## Ba3P3I2 (Pnma, Z = 4, diffraction)
Lab-measured results
cell volume: 1135 Å³, or 35.46 Å³ per atom

## Co (hcp, P63/mmc, 2 atoms per cell)
Lab-measured results
cell volume: 22.13 Å³, or 11.06 Å³ per atom

## SiO2 (P41212, 12 atoms per cell, single crystal, single-crystal X-ray diffraction)
Lab-measured results
cell volume: 172.2 Å³, or 14.35 Å³ per atom

## Sm3ReO8 (P21/c, Z = 4, diffraction)
Lab-measured results
cell volume: 618.6 Å³, or 12.89 Å³ per atom